TiNb2Ga4 in I4/mmm was studied in PBEsol+DMFT, where its electronic specific-heat coefficient γ equals 4.515 mJ/(mol K²). Sc6MgSn in P4/mmm was studied in r²SCAN, where its E above hull equals 34 meV atom⁻¹, its atomization energy per atom equals 3.87 eV per atom, its total density of states (TDOS) at EF equals 0.75 per eV per atom, its band value of the electronic specific heat coefficient equals 14.08 mJ/(mol K²), its mass density equals 3.63 g cm⁻³ and its energy of formation including the spin-orbit interaction equals -0.231 eV per atom. Within r²SCAN, amorphous Fe61B29Ti10 (remark: a learned potential made the glass) is found to have a phonon contribution to the entropy at room temperature of 2.77 k_B per atom and a zero-point energy (ZPE) of 54.3 meV atom⁻¹. C45H27EuO6 in P1 was studied in r2SCAN+rVV10, where its E above hull equals 173 meV atom⁻¹, its atomization energy per atom equals 5.62 eV per atom, its total density of states (TDOS) at EF equals 0.13 per eV per atom, its band value of the electronic specific heat coefficient equals 25.3 mJ/(mol K²) and its mass density equals 1.68 g cm⁻³. Ca(HF2)2 in Fddd was studied in r²SCAN, where its lattice vibrational entropy at 50 K equals 9.8 J/(mol K), its lattice vibrational entropy at 100 K equals 37.8 J/(mol K), its lattice vibrational entropy at 200 K equals 91.7 J/(mol K), its lattice vibrational entropy at 298 K equals 133.0 J/(mol K), its lattice vibrational entropy at 600 K equals 221.9 J/(mol K) and its lattice vibrational entropy at 1000 K equals 300.3 J/(mol K). CsGaH4 in Pnma was studied in r²SCAN, where its lattice vibrational entropy at 50 K equals 34.2 J/(mol K), its lattice vibrational entropy at 100 K equals 66.6 J/(mol K), its lattice vibrational entropy at 200 K equals 109.8 J/(mol K), its lattice vibrational entropy at 298 K equals 141.0 J/(mol K), its lattice vibrational entropy at 600 K equals 210.6 J/(mol K) and its lattice vibrational entropy at 1000 K equals 273.6 J/(mol K). Within r2SCAN+U, CaFe2O2(PO4)2 in Fddd is found to have an E above hull of 118 meV atom⁻¹, a total density of states (TDOS) at EF of 0.03 per eV per atom, a band value of the electronic specific heat coefficient of 1.1 mJ/(mol K²) and a mass density of 3.80 g cm⁻³. Within r²SCAN, CeAuAl in Pnma is found to have an E above hull of 0.0 meV atom⁻¹, an atomization energy per atom of 4.43 eV per atom, a total density of states (TDOS) at EF of 0.95 per eV per atom, a band value of the electronic specific heat coefficient of 6.75 mJ/(mol K²), a mass density of 8.99 g cm⁻³ and an energy of formation including the spin-orbit interaction of -0.798 eV per atom. a-WNiBP (atomic ratio W:Ni:B:P = 40:25:10:25) was studied in r²SCAN (remark: a learned potential made the glass), where its total density of states (TDOS) at EF equals 0.47 per eV per atom and its Sommerfeld parameter γ without mass enhancement equals 1.3 ×10⁻⁴ k_B/K per atom. Sr2ZnIn3 in Pmm2 was studied in r²SCAN, where its E above hull equals 36 meV atom⁻¹, its atomization energy per atom equals 2.54 eV per atom, its total density of states (TDOS) at EF equals 0.38 per eV per atom, its band value of the electronic specific heat coefficient equals 5.34 mJ/(mol K²) and its mass density equals 5.57 g cm⁻³. Within r²SCAN, MgHfPdAu in F-43m is found to have an E above hull of 23 meV atom⁻¹, an atomization energy per atom of 4.54 eV per atom, a total density of states (TDOS) at EF of 0.50 per eV per atom, a band value of the electronic specific heat coefficient of 4.72 mJ/(mol K²), a mass density of 11.89 g cm⁻³ and an energy of formation including the spin-orbit interaction of -0.663 eV per atom. CaNi2Ge in P63/mmc was studied in r²SCAN, where its E above hull equals 1 meV atom⁻¹, its atomization energy per atom equals 4.27 eV per atom, its total density of states (TDOS) at EF equals 0.54 per eV per atom, its band value of the electronic specific heat coefficient equals 5.12 mJ/(mol K²) and its mass density equals 5.49 g cm⁻³. C54 titanium disilicide (TiSi2) in Fddd (-1.2% uniaxial deformation along [100]) was studied in PBEsol+DMFT, where its electronic specific-heat coefficient γ equals 2.919 mJ/(mol K²). Experimentally, TiSi2 (Fddd) has a Sommerfeld coefficient of 3.36 mJ/(mol K²) (from 1.6 to 22 K, from the heat capacity, on a single crystal). Within r2SCAN, harmonic, ilmenite-type LN (LiNbO3) in R-3 is found to have a ratio of upper to lower edge energy of the lowest-energy phonon gap with the r2SCAN meta-GGA (taken as 1 if gapless) of 1, a zero-point energy EZP from r2SCAN phonons of 68.6 meV atom⁻¹ and a vibrational contribution to the entropy at 298 K using the r²SCAN functional of 92.0 J/(mol K). Experiment gives LiNbO3 (hexagonal, R3c) a standard entropy of 85.4 J/(mol K) (298 K). Within r²SCAN, Ca2Cu2ZrS5 in C2/m is found to have a lattice vibrational entropy at 50 K of 31 J/(mol K), a lattice vibrational entropy at 100 K of 101 J/(mol K), a lattice vibrational entropy at 200 K of 226 J/(mol K), a lattice vibrational entropy at 298 K of 314 J/(mol K), a lattice vibrational entropy at 600 K of 481 J/(mol K) and a lattice vibrational entropy at 1000 K of 607 J/(mol K). Within r²SCAN, neodymium tetraboride (NdB4) in P4/mbm is found to have an isochoric molar heat capacity at 50 K of 9.0 J/(mol K), an isochoric molar heat capacity at 100 K of 22.5 J/(mol K), an isochoric molar heat capacity at 200 K of 49.5 J/(mol K), an isochoric molar heat capacity at 298 K of 73.0 J/(mol K), an isochoric molar heat capacity at 600 K of 106.0 J/(mol K) and an isochoric molar heat capacity at 1000 K of 117.0 J/(mol K). Within r2SCAN+rVV10, non-crystalline Hf–Al–La–Si–O (16.7 at.% Hf, 16 at.% Al, 1.8 at.% La, 1.8 at.% Si and 63.7 at.% O) (remark: a learned potential made the glass) is found to have a phonon contribution to the entropy at room temperature of 2.08 k_B per atom and a zero-point energy (ZPE) of 78.3 meV atom⁻¹. Within r2SCAN+U, Ga4Cr2O9 in P-3c1 is found to have an isochoric molar heat capacity at 50 K of 20 J/(mol K), an isochoric molar heat capacity at 100 K of 82 J/(mol K), an isochoric molar heat capacity at 200 K of 202 J/(mol K), an isochoric molar heat capacity at 298 K of 272 J/(mol K), an isochoric molar heat capacity at 600 K of 344 J/(mol K) and an isochoric molar heat capacity at 1000 K of 363 J/(mol K). Within PBEsol+DMFT, ReNb2WSe8 in P-6m2 is found to have an electronic specific-heat coefficient γ of 18.11 mJ/(mol K²). Within r²SCAN, Zn17In2 in R-3m is found to have an E above hull of 71 meV atom⁻¹, an atomization energy per atom of 1.50 eV per atom, a total density of states (TDOS) at EF of 0.30 per eV per atom, a band value of the electronic specific heat coefficient of 13.3 mJ/(mol K²) and a mass density of 7.30 g cm⁻³. Within PBEsol+DMFT, Co8Pt3 in C2/m is found to have an electronic specific-heat coefficient γ of 153.4 mJ/(mol K²). TiSi4C5 in I-4m2 was studied in r²SCAN, where its lowest ω_opt(Γ) (< 0 if imaginary) equals 160.3 cm-1, its directionally averaged linear coefficient of thermal expansion (CTE) at room temperature equals 2.017 ppm/K, its Grüneisen constant γ at room temperature equals 0.580, its Cp (300 K) equals 145.0 J/(mol K) and its entropy (298.15 K) equals 105.2 J/(mol K). CuS in P63mc (-1.2% biaxial strain in the (0001) plane) was studied in PBEsol+DMFT, where its electronic specific-heat coefficient γ equals 3.624 mJ/(mol K²). Within r²SCAN, barium tungstate (BaWO4) in I41/amd is found to have a lattice vibrational entropy at 50 K of 24.0 J/(mol K), a lattice vibrational entropy at 100 K of 61.8 J/(mol K), a lattice vibrational entropy at 200 K of 121.8 J/(mol K), a lattice vibrational entropy at 298 K of 165.0 J/(mol K), a lattice vibrational entropy at 600 K of 254.4 J/(mol K) and a lattice vibrational entropy at 1000 K of 326.4 J/(mol K). Experimentally, BaWO4 (I41/a) has a standard entropy of 154.1 J/(mol K) (298 K). Within r²SCAN, Sc3O2Se2 in C2/m is found to have an E above hull of 78 meV atom⁻¹, an atomization energy per atom of 6.04 eV per atom, a total density of states (TDOS) at EF of 0.49 per eV per atom, a band value of the electronic specific heat coefficient of 8.12 mJ/(mol K²) and a mass density of 4.51 g cm⁻³. Within r2SCAN, harmonic, at constant volume, lutetium tungstate (Lu2W3O12) in R-3c is found to have a CV(298 K) from r2SCAN harmonic phonons of 320 J/(mol K). Within PBEsol+DMFT, TaFe2Pt in P4/mmm is found to have an electronic specific-heat coefficient γ of 28.552 mJ/(mol K²). TiVC2 in P-6m2 was studied in GGA-PBEsol, where its entropy (298.15 K) equals 51.76 J/(mol K). Within r²SCAN, Zr6TiBi2 in P-62m is found to have an E above hull of 0.0 meV atom⁻¹, an atomization energy per atom of 5.11 eV per atom, a total density of states (TDOS) at EF of 0.51 per eV per atom, a band value of the electronic specific heat coefficient of 10.89 mJ/(mol K²), a mass density of 8.05 g cm⁻³ and an energy of formation including the spin-orbit interaction of -0.269 eV per atom. Within PBEsol+DMFT, Sc4CoZnGa2 in R-3m is found to have an electronic specific-heat coefficient γ of 15.584 mJ/(mol K²). IrPt in P4/nmm was studied in GGA-PBEsol, where its lowest ω_opt(Γ) (< 0 if imaginary) equals 89.57 cm-1, its directionally averaged linear coefficient of thermal expansion (CTE) at room temperature equals 6.892 ppm/K, its Grüneisen constant γ at room temperature equals 2.413, its Cp (300 K) equals 50.30 J/(mol K) and its entropy (298.15 K) equals 75.16 J/(mol K). Within r2SCAN+U, CuMnVO4 in Cmcm is found to have a lattice vibrational entropy at 50 K of 18.2 J/(mol K), a lattice vibrational entropy at 100 K of 51.1 J/(mol K), a lattice vibrational entropy at 200 K of 114.8 J/(mol K), a lattice vibrational entropy at 298 K of 165.2 J/(mol K), a lattice vibrational entropy at 600 K of 270.9 J/(mol K) and a lattice vibrational entropy at 1000 K of 356.3 J/(mol K).